| crystal | space group | system | functional | result | experimental value |
|---|---|---|---|---|---|
| rhombohedral Co9Ga8Ge2 | R-3m, no. 166 | - | DFT-r2SCAN | largest atomic moment 0.89 μB; magnetisation 0.11 T; size of the spin polarisation at Fermi level 24 %; lead of parallel spins over the best other order 0.0 meV per magnetic atom | - |
| gamma-Si3N4 | Fd-3m, no. 227 | - | DFT-r2SCAN | depth of absorption at 30.4 nm by TDDFT 29.7 nm; depth of absorption at 58.4 nm by TDDFT 4.9 nm; reflectance at 30.4 nm by TDDFT 1.57 %; reflectance at 58.4 nm by TDDFT 41.8 % | - |
| MgZnTe2 | I-42d | temperature: 300, carriers: electrons, doping: 19 | strained cells' stresses (r2SCAN+rVV10) | longitudinal modulus, as AMSET was given it 68 GPa | - |
| trigonal AlBP2 | P3m1, no. 156 | -1.5% uniaxial strain along [1-100] | DFT (LDA) | volume 15.3 Å³ per atom | - |
| trigonal CdTe | P-3m1, no. 164 | - | DFT-HSE06 | calculated band gap 1.54 eV | CdTe (phase not stated): band gap 1.44 eV (300 K, direct; zincblende and wurtzite not distinguished) |
| rhombohedral Ag2TeBr6 | R-3, no. 148 | - | DFT-HSE06 | calculated least direct gap 2.98 eV | - |
| rhombohedral ZrOSe | R-3m, no. 166 | - | DD-r2SCANH with spin-orbit coupling | excess of the least direct gap over the band gap by DD-r2SCANH 0.25 eV | - |
| fluorite-type BaF2 | - | gap: HSE06, wavelength: 220, thickness: 500 | r2SCAN with independent particles and HSE06's gap | electronic permittivity by independent particles 2.26 | electronic permittivity 2.12 (295 K, infrared reflectivity) |
| ScVRe | Imma | no spin | DFT-r2SCAN | bulk modulus 177 GPa | - |
| tetragonal KLiTe | P4/nmm, no. 129 | - | DFT-PBEsol | lowest optical phonon at the zone centre (negative if imaginary) 68.46 cm⁻¹; mean lattice thermal conductivity at 300 K 2.202 W/(m K); lattice thermal conductivity across the c axis at 300 K 2.639 W/(m K); mean lattice thermal conductivity at 300 K with a single isotope of each element 2.288 W/(m K) | - |
| trigonal Ga2BP3 | P3m1, no. 156 | - | DFT-PBEsol | bulk modulus 100 GPa | - |
| tetragonal PbThF6 | I4_1/a, no. 88 | - | DFT-HSE06 | calculated band gap 6.28 eV | - |